Computed values

We ran r2SCAN+rVV10 on InCrS₃ (Cmc2₁) and found that its In 5s orbital occupancy per atom is 1.0, its VBM-referenced center of mass of the occupied In 5s partial DOS is -6.43 eV, its In 5p orbital occupancy per atom is 1.5, its Cr 3d orbital occupancy per atom is 4.6, its VBM-referenced center of mass of the occupied Cr 3d partial DOS is -2.15 eV and its S 3p orbital occupancy per atom is 4.6.

When K₄FeO₄ (P1̄) is calculated with r2SCAN+U, the heat of formation is -1.57 eV per atom.

When MnCoGe (P3m1) is calculated with r²SCAN, the highest spin moment in any atom-centred sphere is 3.54 μB and the energy of the lowest competing magnetic order relative to the lowest altermagnetic order is -59 meV per magnetic atom. Experimentally, MnCoGe (hexagonal Ni2In-type, P63/mmc) has an ordered moment of 2.4 μB (for Mn, NMR).

We ran GGA-PBEsol on MgAg₂SiTe₄ (I4̄2m) (remark: doubtful) and found that its ε_∞ (isotropic average) is 9.949 and its directionally averaged long-wavelength refractive index is 3.154.

When ScCoB₄ (Pbam) is calculated with GGA-PBEsol, the median phonon energy weighted by contribution to the resistivity at 77 K is 28 meV.

When Sr₂RuPd₃Ga₄ (P4̄m2) is calculated with LDA (remark: doubtful: it includes the strain energy of another functional's geometry), the heat of formation is -0.62 eV per atom.

We ran r²SCAN on wurtsalt ZnZrN₂ (P3m1) (under biaxial strain of +1.5% in the (0001) plane) and found that its volume per atom is 12.6 Å^3/atom.

We ran r²SCAN on YNiSi (P4/nmm) and found that its density is 5.498 g/cm^3, its average nearest-neighbour interatomic distance is 2.535 Å, its a-axis lattice constant is 4.067 Å, its unit-cell parameter c is 6.417 Å and its mean Ni-site bond distance (CN = 4) is 2.370 Å.